{"formula": "rocksalt TaC", "sg": "Fm-3m", "experimental value": "Sommerfeld coefficient = 3.2 mJ/(mol K²) (nearly stoichiometric composition)", "xc": "r²SCAN with the coupling to phonons", "r2SCAN Sommerfeld coefficient [mJ/(mol K²)]": 2.76}
{"formula": "kotulskite (PdTe)", "sg": "P63/mmc", "experimental value": "Sommerfeld coefficient = 6.3 mJ/(mol K²) (below 10 K, from the heat capacity, on a polycrystal)", "xc": "r²SCAN with the coupling to phonons", "r2SCAN Sommerfeld coefficient [mJ/(mol K²)]": 6.22}
{"formula": "Heusler Ni2HfAl", "sg": "Fm-3m", "experimental value": "Sommerfeld coefficient = 10.848 mJ/(mol K²) (Heusler)", "xc": "r²SCAN with the coupling to phonons", "r2SCAN Sommerfeld coefficient [mJ/(mol K²)]": 10.46}
{"formula": "Ti2AlN", "sg": "P63/mmc", "experimental value": "Sommerfeld coefficient = 5.92 mJ/(mol K²) (MAX phase, low-temperature heat capacity)", "xc": "r²SCAN with the coupling to phonons", "r2SCAN Sommerfeld coefficient [mJ/(mol K²)]": 5.51}
{"formula": "rocksalt ZrN", "sg": "Fm-3m", "experimental value": "Sommerfeld coefficient = 2.66 mJ/(mol K²) (B1, low-temperature specific heat)", "xc": "r²SCAN with the coupling to phonons", "r2SCAN Sommerfeld coefficient [mJ/(mol K²)]": 2.82}
{"formula": "LaCuSb2", "sg": "P4/nmm", "experimental value": "Sommerfeld coefficient = 4.64 mJ/(mol K²) (by relaxation calorimetry, on a single crystal)", "xc": "r²SCAN with the coupling to phonons", "r2SCAN Sommerfeld coefficient [mJ/(mol K²)]": 5.78}
{"formula": "C15 LaMg2", "experimental value": "Sommerfeld coefficient = 12.69 mJ/(mol K²)", "xc": "r²SCAN with the coupling to phonons", "r2SCAN Sommerfeld coefficient [mJ/(mol K²)]": 7.96}
{"formula": "ZrGa3", "sg": "I4/mmm", "experimental value": "ZrGa3 (tetragonal, I4/mmm): Sommerfeld coefficient = 2.5 mJ/(mol K²)", "xc": "r²SCAN with the coupling to phonons", "r2SCAN Sommerfeld coefficient [mJ/(mol K²)]": 3.18}
{"formula": "α-Ti3SiC2", "experimental value": "Sommerfeld coefficient = 5.208 mJ/(mol K²)", "xc": "r²SCAN with the coupling to phonons", "r2SCAN Sommerfeld coefficient [mJ/(mol K²)]": 7.24}
{"formula": "NbC", "sg": "P63/mmc", "experimental value": "NbC (Fm-3m): Sommerfeld coefficient = 2.6 mJ/(mol K²) (low-temperature specific heat)", "xc": "r²SCAN with the coupling to phonons", "r2SCAN Sommerfeld coefficient [mJ/(mol K²)]": 2.95}